{"formula": "Zn3LiRb4F12", "sg": "Im-3m", "xc": "r2SCAN", "remark": "metallic, and in good metals electrons carry most of the heat", "bulk over shear modulus": 2.01, "longitudinal sound speed [km/s]": 4.69, "transverse sound speed [km/s]": 2.56, "mean sound speed [km/s]": 2.86, "Debye temperature [K]": 355, "minimum lattice thermal conductivity [W/(m K)]": 0.95}
{"formula": "CaZnTi2O6", "sg": "C2/c", "xc": "r2SCAN", "shear modulus [GPa]": 38.2, "Young's modulus [GPa]": 100, "Poisson ratio": 0.31, "density [g/cm³]": 3.61, "hydrostatic bulk modulus [GPa]": 87.5, "universal anisotropy index": 0.61}
{"formula": "Al4Nb2Sc", "sg": "I4/mmm", "xc": "SevenNet-0 (machine-learned potential)", "shear modulus (Hill average) [GPa]": 26.71, "Young's modulus (Hill average) [GPa]": 74.24, "elastic constant C11 [GPa]": 160.4, "elastic constant C12 [GPa]": 101.2, "elastic constant C13 [GPa]": 86.89, "elastic constant C33 [GPa]": 142.4}
{"formula": "zircon-type CrYO4", "xc": "PBE0", "spin moment of Cr [μB]": 0.76}
{"formula": "Hf0.5Y0.5O1.07N0.46 on a GaN substrate", "xc": "r2SCAN", "remark": "a learned potential made the glass", "insulator density [g/cm³]": 7.168, "insulator's optical permittivity": 4.682}
{"formula": "Mo4W8V", "sg": "R-3m", "xc": "r2SCAN", "formation energy [eV per atom]": -0.03}
{"formula": "PdNi6Mo", "sg": "P4/mmm", "xc": "r2SCAN", "nearest neighbours (Mo–Ni) [Å]": 2.50, "nearest neighbours (Ni–Ni) [Å]": 2.50, "nearest neighbours (Ni–Pd) [Å]": 2.54}
{"formula": "SnBS3", "sg": "P2_1/c", "xc": "r2SCAN and r2SCAN+rVV10", "electronic permittivity": 7.18, "ionic permittivity": 11.5, "refractive index": 2.68, "birefringence": 0.470, "reflectance below the gap": 0.208, "electronic polarisability [Å³ per formula unit]": 16.8}
{"formula": "Y2NiCu2", "sg": "C2/m", "xc": "r2SCAN", "interband ε2 (0.5 eV)": 81, "interband ε2 (0.75 eV)": 52, "interband ε2 (1 eV)": 37, "interband ε2 (1.25 eV)": 28, "interband ε2 (1.5 eV)": 25, "interband ε2 (2 eV)": 17}
{"formula": "Ni2Cu4Pd", "sg": "P-1", "xc": "EAM (force field)", "bulk modulus [GPa]": 124}
{"formula": "Zn6Ir5Mg", "sg": "Immm", "xc": "r2SCAN", "interband ε2 (0.5 eV)": 54, "interband ε2 (0.75 eV)": 31, "interband ε2 (1 eV)": 30, "interband ε2 (1.25 eV)": 30, "interband ε2 (1.5 eV)": 26, "interband ε2 (2 eV)": 22}
{"formula": "BaPb2B2O6", "sg": "P-3", "xc": "r2SCAN+rVV10", "quadrupole coupling size (O) [MHz]": 4.06, "highest NQR line (O) [MHz]": 1.08}
{"formula": "cubic SiGe(110) on top of cubic GaAs(110)", "xc": "r2SCAN+rVV10 with HSE06 band edges", "remark": "not checked against measurements", "valence offset (film less substrate) [eV]": 0.22, "conduction offset (film less substrate) [eV]": -0.08}
{"formula": "R-3m Bi2Te2S(0001) on R-3m NaLuS2(0001)", "xc": "r2SCAN+rVV10 with HSE06 band edges", "valence offset (film less substrate) [eV]": -0.318, "conduction offset (film less substrate) [eV]": -3.33}
{"formula": "InGaS3", "sg": "Cmc21", "case": "In vacancy", "xc": "HSE06", "remark": "further charges may be stable", "transition level above valence band (+3/+1) [eV]": 0.34, "transition level below conduction band (+3/+1) [eV]": 2.43, "transition level above valence band (+1/-1) [eV]": 1.43, "transition level below conduction band (+1/-1) [eV]": 1.34, "transition level above valence band (-1/-3) [eV]": 1.87, "transition level below conduction band (-1/-3) [eV]": 0.90}
{"formula": "CuIrRh2Y4", "sg": "P4/mmm", "xc": "r2SCAN", "bulk modulus [GPa]": 109}
{"formula": "UCs2F6", "sg": "P-3m1", "xc": "r2SCAN+U", "mean Bader basin volume (Cs) [Å³]": 34.8, "mean Bader basin volume (U) [Å³]": 17.2, "mean Bader basin volume (F) [Å³]": 17.1}
{"formula": "LaGa2Si2", "sg": "P-3m1", "xc": "PBEsol", "remark": "without LO-TO splitting", "highest zone-center phonon frequency [cm⁻¹]": 315}
{"formula": "BaPtB2O6", "sg": "R-3", "case": "temp. 300 K", "xc": "r2SCAN", "cubic forces at classical thermal displacements percent of harmonic": 14, "four phonon percent of heat carrying phonons scattering": 8, "tunnelling percent of conductivity": 3}
{"formula": "perovskite ScSmO3", "expt.": "ScSmO3 (Pnma): band gap 5.55 eV (film, ellipsometry)", "xc": "HSE06", "remark": "4f levels left out", "theoretical band gap [eV]": 6.26}
{"formula": "Cu4PdSr", "sg": "F-43m", "xc": "r2SCAN", "mean Bader charge (Sr) [e]": 1.28, "mean Bader charge (Pd) [e]": -0.59, "mean Bader charge (Cu) [e]": -0.17}
{"formula": "AlReSi", "sg": "I4mm", "xc": "PET-OMat-S (machine-learned potential)", "formation energy [eV per atom]": -0.46}
{"formula": "Gd3CuSnS7", "sg": "P63", "case": "at 600 K", "xc": "r2SCAN", "lattice thermal conductivity (a) [W/(m K)]": 0.62, "lattice thermal conductivity (b) [W/(m K)]": 0.62, "lattice thermal conductivity (c) [W/(m K)]": 0.77}
{"formula": "Al5PdRhBa", "sg": "Imm2", "xc": "r2SCAN", "plasma frequency [eV]": 4.64, "rms Fermi velocity [×10⁵ m/s]": 6.63, "resistivity times mean free path [×10⁻¹⁶ Ω m²]": 15.8, "lowest plasma frequency [eV]": 3.40, "highest plasma frequency [eV]": 5.65, "resistivity times mean free path along best axis [×10⁻¹⁶ Ω m²]": 11.0}
{"formula": "ZnGa8Al5", "sg": "I-4", "xc": "r2SCAN", "field gradient Vzz (Zn) [×10²¹ V/m²]": -4.53, "field gradient's asymmetry (Zn)": 0.00, "quadrupole coupling size (Zn) [MHz]": 13.4, "highest NQR line (Zn) [MHz]": 4.01}
{"formula": "V4SnGeC2", "sg": "P-6m2", "xc": "r2SCAN", "absorption of a small sphere in water (400 to 700 nm) [μm²/μm³]": 14, "absorption of a small sphere in water (700 to 1350 nm) [μm²/μm³]": 5.8}
{"formula": "cubic V3Sn(110) on top of orthorhombic BaTiO3(010)", "xc": "r2SCAN+rVV10", "shortest distance across [Å]": 1.81, "interface dipole [eV]": 0.241}
{"formula": "guanajuatite (Bi2Se3)", "xc": "r2SCAN+rVV10", "vibrational free energy (50 K) [meV/atom]": 18, "vibrational free energy (100 K) [meV/atom]": 10, "vibrational free energy (200 K) [meV/atom]": -21, "vibrational free energy (298 K) [meV/atom]": -63, "vibrational free energy (600 K) [meV/atom]": -236, "vibrational free energy (1000 K) [meV/atom]": -526}
{"formula": "Pd5Rh", "sg": "P4/mmm", "case": "(110) slab, 7.7 Å thick film", "xc": "r2SCAN", "surface energy [J/m²]": 1.88}
{"formula": "Y3Mg3PtZn2", "sg": "P-62m", "case": "(10-10) surface, ending in Y over Zn", "xc": "r2SCAN", "work function [eV]": 3.05}
{"formula": "TiNb2Sb", "sg": "P42/mmc", "xc": "r2SCAN", "states at Fermi level with spin-orbit coupling [per eV per atom]": 1.00}
{"formula": "TcTlRb2I8", "sg": "P2/m", "xc": "r2SCAN+rVV10", "mean Bader charge (Rb) [e]": 0.82, "mean Bader charge (Tl) [e]": 0.71, "mean Bader charge (Tc) [e]": 0.98, "mean Bader charge (I) [e]": -0.42}